| Compound | Symmetry | Case | Functional | Remark | Result | experiment |
|---|---|---|---|---|---|---|
| Zr2SiC | P6_3/mmc | biaxially strained by +0.5% in the (0001) plane | AM05 | - | average DOS within approximately ±0.2 eV of the Fermi level 0.366 states/eV per atom | - |
| CoNi | Pm-3m | - | MS1 | - | average DOS within approximately ±0.2 eV of the Fermi level 0.927 states/eV per atom; mean Fermi speed 3.993 10⁵ m/s; spin polarization near the Fermi level -65.45 %; largest single-site spin moment (m_max) 1.969 μB; total energy with respect to the P4/mmm structure 66.93 meV per atom | CoNi (alloy, Fm-3m): ordered moment 1.8 μB (for Co, neutron diffuse scattering) |
| ScRh2Ni | P4/mmm | fixed ScRh2Pt cell | DFT-LDA | - | average DOS within approximately ±0.2 eV of the Fermi level 1.199 states/eV per atom; mean Fermi speed 3.084 10⁵ m/s; largest single-site spin moment (m_max) 0.000 μB | - |
| MgZn2Ga3 | Cmmm | - | HSE | - | average DOS within approximately ±0.2 eV of the Fermi level 0.306 states/eV per atom | - |
| Nb5Ni2 | I4/mmm | at 4 GPa | r²SCAN | - | average DOS within approximately ±0.2 eV of the Fermi level 0.962 states/eV per atom | - |
| Ba2LaIrO6 | C2/m | +1% (001) biaxial strain, out-of-plane dimension fixed | r²SCAN | - | average DOS within approximately ±0.2 eV of the Fermi level 0.363 states/eV per atom; spin polarization near the Fermi level -100 %; largest single-site spin moment (m_max) 1.203 μB; strain energy 2.347 meV per atom; avg. in-plane stress (+ = tension) 2.684 GPa | - |
| CrV2ZnN | P4/mmm | - | DFT-LDA | - | average DOS within approximately ±0.2 eV of the Fermi level 1.222 states/eV per atom | - |
| Ti2N | P-3m1 | fixed Hf2N cell | DFT-LDA | doubtful: a control may not isolate what it is meant to, or may not be quite as described | average DOS within approximately ±0.2 eV of the Fermi level 1.055 states/eV per atom | - |
| Sc2SbTe | R-3m | - | HSE | - | average DOS within approximately ±0.2 eV of the Fermi level 0.425 states/eV per atom; mean Fermi speed 5.801 10⁵ m/s | - |
| YZrCu2 | Fm-3m | - | HISS | - | average DOS within approximately ±0.2 eV of the Fermi level 0.614 states/eV per atom; spin polarization near the Fermi level 3.84 %; largest single-site spin moment (m_max) 0.777 μB | - |
| CaFeNiSi2 | I-4m2 | - | DFT-LDA | - | average DOS within approximately ±0.2 eV of the Fermi level 0.531 states/eV per atom | - |
| CaCuAl | P-62m | - | r2SCAN+SOC | - | average DOS within approximately ±0.2 eV of the Fermi level 0.508 states/eV per atom | - |